formula & space group & system & functional & remark & result & lab value \\
\hline
AgAl$_{2}$CuTe$_{4}$ & I-4 & (132)-oriented surface & DFT (r2SCAN) & - & surface energy γ 0.47 J/m2 & - \\
cubic Si (100) with a tetragonal LaOBr (001) overlayer & - & - & r2SCAN+rVV10 & - & work of separation (WoS) 0.521 J/m2; shortest interatomic distance across the interface 2.57 angstrom; dipole potential step across the interface -0.503 eV & - \\
AgVF6 & C2/m & electrons & r2SCAN + spin-orbit coupling & The undoped crystal's own electrons and holes change the coefficient by 10 μV/K or more up to 10¹⁸ per cm³ at 600 K and up to 10²⁰ at 900 K, and the second set's often at heavier doping and lower temperature too. Those values, of which some even have their sign reversed, hang on the gap, and on giving electrons and holes the same relaxation time. r2SCAN usually makes a gap too narrow. HSE06 gives these bands a gap of 2.10 eV; The electrons are so heavy that they may hop rather than move in bands, which the calculation assumes & highest power factor normalised by the relaxation time at 300 K 8.5 ×10¹⁰ W/(m K² s); highest power factor normalised by the relaxation time at 600 K 7.3 ×10¹⁰ W/(m K² s); highest power factor normalised by the relaxation time at 900 K 5.6 ×10¹⁰ W/(m K² s) & - \\
TmB2C2 & P4/mbm & - & DFT (r2SCAN) & - & V/N 9.8 Å³/atom & volume 9.86 Å³/atom (diffraction) \\
Cl$_{5}$FeI & C2/c & - & r2SCAN+U+rVV10 & - & effective electron mass at 5° to the ab-plane normal 0.57 mₑ; electron m* (∥ b) 6.8 mₑ; electron effective mass m$_{e}$* at 5° from a 12 mₑ & - \\
ordered Mg$_{0.25}$Cd$_{0.5}$Zn$_{0.25}$As & P2$_{1}$ & - & DFT (r2SCAN) & - & ΔE$_{f}$ -0.26 eV per atom & - \\
CSnV$_{2}$ MAX phase & - & - & optB88-vdW & - & mean density of states in a window of roughly ±0.4 eV centred on E$_{F}$ 0.799 states/eV per atom & - \\
Cl$_{2}$Cu$_{3}$O$_{4}$Sr$_{2}$ & I4/mmm & (114)-oriented surface & DFT (r2SCAN) & may be polar & surface energy γ 0.70 J/m2 & - \\
glassy Te$_{63}$Sb$_{22}$Si$_{8}$S$_{7}$ & - & - & DFT (r2SCAN) & a learned potential made the glass & static relative permittivity ε$_{r}$ 30.3 & - \\
ordered In$_{1.5}$Al$_{0.5}$NAs & Pm & point defect $\mathrm{As_{Al}}^{×}$ (4-fold site), simulation box of 32 atoms & DFT (r2SCAN) & - & maximum change in position of a host atom 1.527 angstrom & - \\
Al$_{5}$Cu$_{12}$Y$_{2}$ & R-3m & - & DFT (r2SCAN) & - & wavelength of the dip in reflectivity 440 nm; reflectance at the local minimum of the reflection spectrum 44 % & - \\
Nb$_{2}$O$_{12}$P$_{3}$ & C2/c & - & DFT (r2SCAN) & - & reflectivity (450 nm) 9 %; reflectivity (550 nm) 8 %; reflectivity (633 nm) 7 %; reflectivity (650 nm) 7 % & - \\
AgPtF6 & P-1 & - & DFT (r2SCAN) & - & modulus of elasticity in shear 12.9 GPa; elastic modulus 34.5 GPa; Poisson's ratio ν 0.34; theoretical density 6.36 g/cm³; bulk modulus of elasticity 33.4 GPa; elastic anisotropy index Aᵁ 3.5 & - \\
rock-salt SeSn & Fm-3m & - & r2SCAN+rVV10 & - & second-order elastic constant C$_{11}$ 146 GPa; second-order elastic constant C$_{12}$ 11.2 GPa; second-order elastic constant C$_{44}$ 19.5 GPa & - \\
CrO$_{4}$Sn & Cmmm & (100)-oriented surface, top layer O, then CrSnO$_{2}$ & DFT (r2SCAN) & - & work function 7.58 eV & - \\
ZrAl3-type InPd$_{3}$ & - & - & DFT (r2SCAN) & - & Pd 4d partial density of states at the Fermi level per eV per Pd atom 0.15; In 5s partial density of states at the Fermi level per eV per In atom 0.085; In 5p partial density of states at the Fermi level per eV per In atom 0.13 & - \\
ordered AgBSe$_{0.5}$S$_{1.5}$ & C2 & hole-type charge carriers & HSE06 + spin-orbit coupling & - & maximum power factor per unit relaxation time (PF/τ) for Seebeck magnitudes ≥ 100 μV/K at 300 K 21 ×10¹⁰ W/(m K² s) & - \\
glassy ZnO-GeO$_{2}$-WO$_{3}$-In$_{2}$O$_{3}$ (molar ratio 43.8:31.2:20.8:4.2) & - & - & r2SCAN+rVV10 & a learned potential made the glass & harmonic heat capacity at 500 K 0.488 J/(g K); harmonic heat capacity at 600 K 0.506 J/(g K) & - \\
AgAuBa$_{5}$ & P2$_{1}$/m & - & DFT (r2SCAN) & - & V/N 48.4 Å³/atom & - \\
CrHfSi$_{2}$Ti & Cmmm & - & DFT-PBEsol & - & mean bond length at the Ti site for 15-fold coordination 2.923 angstrom & - \\
Ba$_{2}$S$_{4}$Te & P2$_{1}$/m & - & hybrid DFT (HSE06) & - & calculated E$_{g}$ (direct) 2.21 eV; calculated band gap with SOC 2.19 eV; calculated direct gap E$_{g}$,dir with spin-orbit coupling included 2.19 eV & - \\
Br$_{6}$InRbSn & P312 & - & r2SCAN+rVV10 & - & calculated band gap E$_{g}$ 2.21 eV & - \\
Ir3Rh3Al8 & Pm & - & DFT (LDA) & - & mean density of states in a window of roughly ±0.4 eV centred on E$_{F}$ 0.407 states/eV per atom & - \\
Ba3MoO6 & C2/m & - & DFT (r2SCAN) & - & dE_g/dP 8.6 meV/GPa; calculated band gap volume deformation potential -0.84 eV; calculated direct-gap volume deformation potential a$_{V}$ -1.60 eV; bulk modulus of elasticity 97.7 GPa & - \\